DFT results

K4ZnO3 (C2/m) / r2SCAN / volume 20.6 Å³ per atom
BiF4 (I4/mmm) / r²SCAN+rVV10 / volume 14.5 Å³ per atom
TmHgPb (P-62m) / r2SCAN / volume 25.8 Å³ per atom
FeTiS (F-43m) / HSE06 / volume 12.7 Å³ per atom
ThBiSb (P4/nmm) / r2SCAN / volume 31.2 Å³ per atom
AlGeF5 (P2_1) / r2SCAN / volume 12.6 Å³ per atom
TaNbMo2 (Cmm2) / r2SCAN / volume 16.7 Å³ per atom
beryllium silicon nitride (Pm) / HSE06 / volume 8.2 Å³ per atom [lab value: BeSiN2 (Pna21): volume 8.36 Å³/atom (diffraction)]
ScTaBe2B2 (P-6m2) / r2SCAN / volume 10.8 Å³ per atom
Ba2MgSi2O7 (C2/c) / r2SCAN / volume 14.9 Å³ per atom
rock-salt SrS (Fm-3m), at 1 GPa / r2SCAN / volume 27.1 Å³ per atom [lab value: SrS (Fm-3m) at ambient pressure: volume 27.27 Å³/atom (diffraction)]
Sr4TeSe3 (Pm-3m) / PET-OMAD-S (machine-learned potential) / volume 31.4 Å³ per atom
GaAl2Sb2As (I-4m2) / PET-OMAD-S (machine-learned potential) / volume 26.7 Å³ per atom
LiMn2Al (F-43m) / r2SCAN / volume 14.0 Å³ per atom
Lu2NI2F (P-4m2) / r²SCAN+rVV10 / volume 22.8 Å³ per atom
Ti4AlGeC2 (P-6m2) / PBEsol / volume 13.4 Å³ per atom